First-principles data

r2SCAN predicts that CsClO4 (P4/nbm) has a net moment of 0.0 μB per atom.

PBEsol predicts that AgCuSe<sub>2</sub> (P-4m2) has a logarithmic mean energy of the phonons that couple of 5.9 meV, a London penetration depth without defects of 57 nm, a coherence length without defects of 356 nm, a spread of the superconducting gap over the Fermi surface of 31 % and a product of λ and the phonons' mean square energy of 74 meV².

r²SCAN+rVV10 gives Cs<sub>2</sub>PdH<sub>4</sub> (P4<sub>2</sub>/mnm) a net moment of 0.0 μB per atom.

r2SCAN predicts that delafossite LaCuO<sub>2</sub> (R-3m) (temperature: 300) has a share of the lattice thermal conductivity that is tunnelling between modes at 300 K by the Boltzmann equation in r2SCAN of 1 % and a share of the heat-carrying phonons' scattering that is by four-phonon collisions at 300 K by the Boltzmann equation in r2SCAN of 18 %.

PBEsol gives NaLiCo<sub>2</sub>O<sub>4</sub> (R-3m) (1/1 SL) a mean electron mass of 1.29 electron masses.

r2SCAN gives AgTaS<sub>3</sub> (Cmcm) a computed band gap of 0.0 eV.

PBEsol predicts that hexagonal close-packed Lu (under biaxial strain of +1% in the (0001) plane) has a lowest optical phonon at the zone centre (negative if imaginary) of 73.88 cm⁻¹, a resistivity from phonons at 300 K (in the basal plane) of 53.00 μΩ cm, a resistivity from phonons at 300 K (along c) of 23.26 μΩ cm, an electron-phonon coupling constant λ of 0.543 and an electrons' mean free path at 300 K of 2.819 nm. Measurements on unstrained Lu (P63/mmc) find a resistivity of 76.6 μΩ cm (in the basal plane, 295 K, handbook value), a resistivity of 34.7 μΩ cm (single crystal, along c, 298 K) and an electron–phonon coupling constant of 0.31.

r2SCAN gives ScInSi<sub>2</sub>Te<sub>6</sub> (R3) a density of 4.99 g/cm³ and a cohesive energy of 3.49 eV/atom.

r2SCAN predicts that Sc6Be16Si7 (P-6) has a computed band gap of 0.0 eV.

PBEsol gives L11 PtCu (R-3m) (under biaxial strain of +2% in the (0001) plane) a lowest optical phonon at the zone centre (negative if imaginary) of 120.9 cm⁻¹, a resistivity from phonons at 300 K (in the basal plane) of 3.102 μΩ cm, a resistivity from phonons at 300 K (along c) of 5.827 μΩ cm, an electron-phonon coupling constant λ of 0.153 and an electrons' mean free path at 300 K of 26.36 nm.

r2SCAN gives Y3CHSe2 (R3m) a density of 5.54 g/cm³, an energy above competing phases of 10 meV/atom and a cohesive energy of 5.42 eV/atom.

LDA gives an ultrathin sheet of WSTe (bilayer, 180° twist, S on top of W) a binding energy of the two layers of 0.354 J/m².